First-principles data

Task: estimate the r²SCAN result for the (100) surface of ZrRhP (Pnma) (ending in Zr over Rh).
Answer: surface energy per unit area 2.4 J/m2

Q: What does r²SCAN give for L10 MnPd?
A: The rate of change of the top mode's frequency with pressure is 3.6 cm-1/GPa, the −∂ln ν/∂ln V for the topmost phonon mode is 2.27, the minimum mode Grüneisen parameter for frequencies at or above 50 cm-1 is 1.86 and the K_0 is 141 GPa.

Task: estimate the HSE result for yttrium replacing strontium (Y_Sr) in rock-salt strontium telluride (Fm-3m, no. 225) (remark: further charges may be stable).
Answer: ε(+1/0) − E_v 2.40 eV and E_c − ε(+1/0) 0.05 eV

Q: What does r2SCAN+rVV10 with HSE06 band edges give for the cubic BaSe (100)/cubic CaF2 (111) interface?
A: The valence band offset E_v(BaSe) − E_v(CaF2) is 4.95 eV and the conduction band offset E_c(BaSe) − E_c(CaF2) is -1.88 eV.

Task: estimate the HSE06+D3(BJ) result for monoclinic PdS6Ta2 (C2/m, no. 12) ((100) biaxial strain, ε = +3%).
Answer: computed smallest valence-to-conduction band gap at the same k-point 1.080 eV, strain energy 16.62 meV atom⁻¹ and average in-plane stress (tensile positive) 4.573 GPa

Task: estimate the HSE06+D3(BJ) result for a neutral bismuth-on-tellurium antisite defect (Bi_Te) (site 2 of 5) in monoclinic Bi3SSbTe5 (Cm, no. 8) (30 atoms/cell) (remark: doubtful).
Answer: net spin magnetic moment per cell 0.500 μB and maximum spin magnetic moment on a single atom 0.100 μB

Task: estimate the r2SCAN+rVV10 result for orthorhombic BaLaNiSe3 (Cmcm, no. 63).
Answer: energy separation to the next valence band of the same spin 0.01 eV

Task: estimate the r2SCAN+rVV10 result for Ba8Rh2O (C2/m).
Answer: elastic stiffness constant C11 30.8 GPa, elastic stiffness constant C12 14.9 GPa, elastic stiffness constant C13 4.7 GPa, elastic stiffness constant C22 28.4 GPa, elastic stiffness constant C23 7.7 GPa and elastic stiffness constant C33 23.4 GPa

Task: estimate the r²SCAN result for monoclinic C2FY2 (C2/c, no. 15).
Answer: imaginary part of the interband dielectric function at 3 eV 5.5 and imaginary part of the interband dielectric function at 5 eV 5.2

In experiments on unstrained TeO3 (VF3-type rhombohedral (phase I, beta-TeO3), R-3c), the band gap is 3.25 eV (powder).
Q: What does HSE give for TeO3 (R-3c) (-3% biaxial strain in the (0001) plane)?
A: The computed E_g is 3.1 eV.

Task: estimate the r²SCAN result for hexagonal C2MgSnTi4 (P-6m2, no. 187).
Answer: Mg-site V_zz -2.01 ×10²¹ V/m², EFG asymmetry (Mg) 0.00, Mg quadrupolar coupling magnitude 9.68 MHz, highest zero-field quadrupole resonance frequency of the Mg nuclei 2.90 MHz, Sn-site V_zz -30.3 ×10²¹ V/m² and EFG asymmetry (Sn) 0.00

Task: estimate the GGA-PBEsol result for tetragonal GeP2Sr (I-42d, no. 122) (remark: doubtful).
Answer: static k value 20

Task: estimate the r2SCAN+U+rVV10 result for tetragonal BrCa2FeO3 (P4/nmm, no. 129).
Answer: formation energy relative to the convex hull 0.0 meV atom⁻¹ and crystallographic density D_x 4.07 g/cm^3

Task: estimate the r²SCAN result for tetragonal As2BaCoMn (I-4m2, no. 119).
Answer: N(E_F) 0.14 per eV per atom

Task: estimate the r²SCAN result for hexagonal MoN (molybdenum mononitride) (P6_3/mmc, no. 194) (remark: without LO-TO splitting).
Answer: ω_max(Γ) 604 cm-1

Q: What does r2SCAN+rVV10 give for monoclinic Pb2Rb2Te3 (C2/c, no. 15)?
A: The V/N is 40 Å³ per atom.

Q: What does r²SCAN give for Ba3Mg7Zn4 (C2/m)?
A: The imaginary part of the interband dielectric function at 3 eV is 8.1 and the imaginary part of the interband dielectric function at 5 eV is 2.6.

Task: estimate the r2SCAN with HSE06 band edges result for zirconium replacing samarium (Zr_Sm) in tetragonal BaO5PtSm2 (P4/mbm, no. 127).
Answer: luminescence band width at 300 K for capture of a hole by the defect with charge 0 0.71 eV

Q: What does r2SCAN shifted to the HSE06 gap give for YScO2Se (P21/m)?
A: The static refractive index n(0) is 2.27, the optical dielectric constant is 5.17, the refractive index at 589 nm is 2.37, the optical birefringence (λ → ∞) is 0.134, the birefringence at a wavelength of 589 nm is 0.165 and the constringence is 18.

Task: estimate the r2SCAN+rVV10 result for triclinic C18H26N4O10S2 (P-1, no. 2).
Answer: electron effective mass at 24° from the a axis 3.6 m_e, m_e* (12° from [10−1]) 5.2 m_e and conduction-band effective mass 3° off the ac-plane normal 31 m_e

Q: What does r2SCAN+rVV10 give for a monoclinic Al2O3 (100)/orthorhombic AlInN2 (100) [wurtzite (11-20)] junction?
A: The work of interfacial separation is 0.899 J/m2, the shortest distance across the interface is 1.97 Å and the interfacial dipole energy is -0.982 eV.

Q: What does r2SCAN+rVV10 give for Ca6As2PN (P21/c)?
A: The 4s-projected electron count per As site in the occupied bands is 1.8, the centroid of the occupied As 4s PDOS (E_VBM = 0) is -9.36 eV, the 4p-projected electron count per As site in the occupied bands is 4.9, the centroid of the occupied As 4p PDOS (E_VBM = 0) is -1.25 eV, the 3p-projected electron count per P site in the occupied bands is 5.0 and the centroid of the occupied P 3p PDOS (E_VBM = 0) is -1.02 eV.

Q: What does r²SCAN give for tetragonal AlHfRh4Zn2 (P4/mmm, no. 123) (remark: metallic, and in good metals electrons carry most of the heat)?
A: The electronic thermal conductivity from the Wiedemann–Franz law at 300 K is 95 W/m-K, the bulk-to-shear modulus ratio is 2.17, the longitudinal sound velocity is 5.47 km s⁻¹, the shear sound velocity is 2.92 km s⁻¹, the mean acoustic wave velocity is 3.26 km s⁻¹, the Debye temperature (Θ_D) is 402 K and the minimum lattice thermal conductivity is 1.1 W/m-K.

Q: What does r2SCAN+rVV10 give for a cubic ScAs (100)/cubic MgO (100) junction?
A: The shortest distance across the interface is 2.11 Å and the interfacial dipole energy is 1.03 eV.